According to r2SCAN, FePt₃ (I4/mmm, No. 139) has a cell volume per atom of 14.7 A^3/atom. In experiments on FePt3 (Pm-3m), the volume is 14.42 Å³/atom (diffraction).
At the HSE06 level, Ba3GeSe4 (Pmn21) shows a calculated Eg of 2.69 eV.
At the r2SCAN-L level, LuCoH₃ (Cmcm, No. 63) shows a mean density of states in a window of roughly ±0.4 eV centred on EF of 0.235 states/eV per atom.
According to diffusion Monte Carlo on cohesion (with LDA's fixed nodes, against r2SCAN), larnite (dicalcium silicate) has a DMC correction to the cohesive energy of -0.07 eV atom⁻¹.
According to r2SCAN+rVV10, SiAsTe3 (R-3) (at 300 K) has a 50% quantile of the κL-weighted phonon frequency distribution for a 100 nm grain size of 31 1/cm and a 90% quantile of the κL-weighted phonon frequency distribution for a 100 nm grain size of 71 1/cm.
According to r2SCAN with spin–orbit coupling, CrMn₄Ga (C2/m, No. 12) has a MAE per unit volume of 0.26 MJ/m³ and a magnetic anisotropy ΔE of 0.028 meV per magnetic atom.
At the r2SCAN+rVV10 level, SiSeBr (P2/m, No. 10) shows a density-of-states mass of conduction electrons of 0.43 m_e, a conduction-band effective DOS at 300 K of 7.2e+18 cm⁻³, an energy difference between the first and second conduction bands of 1.02 eV, a hole mass of 0.87 m_e, an effective hole mass for density of states calculations of 1.4 m_e and a valence band effective density of states Nv at 300 K of 4.4e+19 cm⁻³.
At the r2SCAN+rVV10 and r2SCAN level, C₅H₈LiNO₄ (P1, No. 1) shows a Froehlich coupling parameter of the electron polaron of 7.19, a valence-band Fröhlich constant of 6.67 and a mean LO phonon frequency ωLO of 55 meV.
According to r2SCAN+D3(BJ), C₁₀H₈BF₂N₂ (P1̄, No. 2) has a minimum optical phonon frequency ω_min at the Γ point (imaginary modes negative) of 36.58 1/cm.
At the r2SCAN+rVV10 level, TiTaBi (P4/nmm, No. 129) shows a bare conduction-electron plasma energy Ep of 4.67 eV, an unscreened plasma energy (minimum over polarisation directions) of 1.25 eV, a first (lowest) plasmon energy of 18.40 eV, a solar absorptance at zero transmittance of 43 %, a VLT (10 nm film) of 32 % and an energy width ΔE of the hyperbolic window of 0.17 eV.
At the r2SCAN with HSE06 band edges level, the 6H-SiC(0001̄)/MoRh₃ interface (remark: this method failed its lab check) shows a barrier height ΦBn of 2.03 eV and a barrier height ΦBp of 0.88 eV.
At the r2SCAN level, LiLa₄AuO₈ (Cmmm, No. 65) shows a bulk/shear modulus ratio of 2.21, a longitudinal sound velocity vL of 5.28 km s⁻¹, a sound velocity vT (shear mode) of 2.81 km s⁻¹, a mean sound velocity vm of 3.14 km s⁻¹, a ΘD of 381 K and a minimum phonon thermal conductivity of 1.0 W/m-K.
According to HSE06 with spin–orbit coupling, holes in the valence band of Al₂SeS₂ (I4₁md, No. 109) has a Seebeck coefficient (1e+18 cm⁻³ doping, 900 K) of 805 uV/K, a Seebeck coefficient (1e+19 cm⁻³ doping, 900 K) of 607 uV/K, a Seebeck coefficient (1e+20 cm⁻³ doping, 900 K) of 409 uV/K and a Seebeck coefficient (1e+21 cm⁻³ doping, 900 K) of 212 uV/K.
At the rev-vdW-DF2 level, HfS2 (R-3m) (-0.5% uniaxial strain along [0001]) shows a calculated Eg of 0.83 eV. When unstrained HfS2 (P-3m1) is measured, the band gap is 1.96 eV.
At the r2SCAN with HSE06 band edges level, a native O interstitial (Oᵢ) in CsTa₃O₆(SeO₃)₂ (P3̄m1, No. 164) (remark: further charges may be stable) shows a (+2/+1) level relative to the valence band maximum of 1.51 eV, a (+2/+1) level's depth below the conduction band minimum of 2.63 eV, a (+1/0) level relative to the valence band maximum of 1.56 eV, a (+1/0) level's depth below the conduction band minimum of 2.58 eV, a (0/-2) level relative to the valence band maximum of 2.36 eV and a (0/-2) level's depth below the conduction band minimum of 1.79 eV.
According to r2SCAN+rVV10 with HSE06 band edges, a Se antisite on the Cd site (Se_Cd) in Cd₄SeS₃ (Pmn2₁, No. 31) (Wyck. 4b, frac. coords. 0.24 0.66 0.98) (remark: further charges may be stable) has a free-to-bound emission linewidth at 300 K (electron capture in charge state +1) of 0.40 eV.
At the r2SCAN level, Mg₄TiRh₅ (P4/mmm, No. 123) shows an imaginary part of the interband dielectric function at 3 eV of 13 and an imaginary part of the interband dielectric function at 5 eV of 7.2.
According to HSE06, Li₂FeCr(PO₄)₂ (P2₁/m, No. 11) has a largest sphere-integrated Fe moment magnitude of 3.47 Bohr magnetons and a largest sphere-integrated Cr moment magnitude of 3.23 Bohr magnetons.
According to r2SCAN, V₄Mo₂Al₃C₃ (C2/c, No. 15) has an imaginary part of the interband dielectric function at 3 eV of 17 and an imaginary part of the interband dielectric function at 5 eV of 13.
At the r2SCAN with spin–orbit coupling level, Fe3Pd12Ga (P4/mmm) shows a MAE per unit volume of -0.12 MJ/m³ and a magnetization due to electron spin of 0.68 T.
According to r2SCAN+rVV10, the (10-10) surface of NaCu5S3 (P6322) has an E_surf of 0.56 J m-2.
At the r2SCAN+rVV10 level, LiY(CN₂)₂ (Pbcn, No. 60) shows a bulk modulus B0 of 50 GPa.
At the r2SCAN level, CuInSnS₄ thiospinel (Imma, No. 74) shows a stiffness coefficient c44 of 47.3 GPa, a stiffness coefficient c55 of 50.9 GPa and a stiffness coefficient c66 of 22.1 GPa.
According to r2SCAN+rVV10, MoSi₂(101) on AlF₃(0001) has a minimum atom–atom distance between film and substrate of 1.66 Å and an interfacial dipole energy of -1.46 eV.